hexagonal CCaCsFO3 (space group P-6m2); RPA@r²SCAN; formation energy from the elements: -2.56 eV atom⁻¹
tetragonal CdGaZr4 (space group I422); r²SCAN+SOC; formation energy from the elements: -0.23 eV atom⁻¹
orthorhombic Cu2Sc6Sn (space group Immm); r2SCAN; formation energy from the elements: -0.31 eV atom⁻¹
trigonal N3NbVZr (space group P-3m1); r2SCAN; formation energy from the elements: -1.37 eV atom⁻¹
monoclinic Al2Sn4Sr3 (space group C2/m); PBEsol; formation energy from the elements: -0.52 eV atom⁻¹
hexagonal BiMg15 (space group P-6m2); r2SCAN; formation energy from the elements: -0.01 eV atom⁻¹
orthorhombic InMgTi (space group Pmmn); r2SCAN; formation energy from the elements: -0.13 eV atom⁻¹
triclinic Br8Co2CsTl (space group P-1); r²SCAN+U+rVV10; formation energy from the elements: -0.74 eV atom⁻¹
h-boron nitride (space group P63/mmc); r²SCAN+rVV10; formation energy from the elements: -1.41 eV atom⁻¹ [observed: formation enthalpy -250 kJ/mol (298 K, NIST-JANAF thermochemical tables)]
monoclinic Ag6Al (space group C2/m); HSE06; formation energy from the elements: -0.03 eV atom⁻¹
Mg2InGa (space group P4/mmm); rVV10; formation energy from the elements: -0.09 eV atom⁻¹
monoclinic CGe3Sn2 (space group Cm); r2SCAN; formation energy from the elements: 0.34 eV atom⁻¹
orthorhombic Sc2Se2Te (space group Immm); WC; formation energy from the elements: -1.54 eV atom⁻¹
orthorhombic Al2O5Sn (space group Cmcm); LAK (remark: doubtful: it includes the strain energy of another functional's geometry); formation energy from the elements: -2.75 eV atom⁻¹
Y4PdZn2Al (space group R-3m); r2SCAN; formation energy from the elements: -0.53 eV atom⁻¹
tetragonal AsCu2PdSe4 (space group I-4); r2SCAN; formation energy from the elements: -0.13 eV atom⁻¹
rhombohedral thallium bismuth telluride (space group R-3m); B3LYP; formation energy from the elements: -0.34 eV atom⁻¹
orthorhombic Ir2NbZr2 (space group Immm); optPBE-vdW; formation energy from the elements: -0.64 eV atom⁻¹
trigonal AlBGa4Sb6 (space group P3m1); PBEsol; formation energy from the elements: 0.05 eV atom⁻¹
rhombohedral Cu4Ni (space group R-3m); r2SCAN; formation energy from the elements: 0.01 eV atom⁻¹
tetragonal Ca2Ga3GeIr4 (space group P-4m2); r2SCAN; formation energy from the elements: -0.65 eV atom⁻¹
triclinic AgCu2O4P (space group P-1); r²SCAN+rVV10; formation energy from the elements: -1.32 eV atom⁻¹
Rb6Au3O (space group R-3); r2SCAN; formation energy from the elements: -0.47 eV atom⁻¹
hexagonal Ir3Mo (space group P63/mmc); LDA (remark: doubtful: it includes the strain energy of another functional's geometry); formation energy from the elements: -0.35 eV atom⁻¹
RbAg3TeSe (space group C2/m); r²SCAN+rVV10; formation energy from the elements: -0.46 eV atom⁻¹
PtTe (space group R-3m); vdW-DF-cx; formation energy from the elements: -0.31 eV atom⁻¹
orthorhombic Cu2Er2O5 (space group Pna21); r2SCAN; formation energy from the elements: -2.52 eV atom⁻¹
orthorhombic CoIn2Mg (space group Cmcm); r2SCAN; formation energy from the elements: 0.01 eV atom⁻¹
ZrAgZn (space group P-6m2); r2SCAN; formation energy from the elements: -0.18 eV atom⁻¹
monoclinic Br6FrTl5 (space group C2/m); r²SCAN+rVV10; formation energy from the elements: -1.08 eV atom⁻¹
rock salt germanium selenide; HSE06 (remark: doubtful: it includes the strain energy of another functional's geometry); formation energy from the elements: -0.15 eV atom⁻¹ [observed: GeSe (Pnma): formation enthalpy -50.3 kJ/mol (298.15 K)]
monoclinic As2Mg2Pd3 (space group C2/m); r2SCAN; formation energy from the elements: -0.56 eV atom⁻¹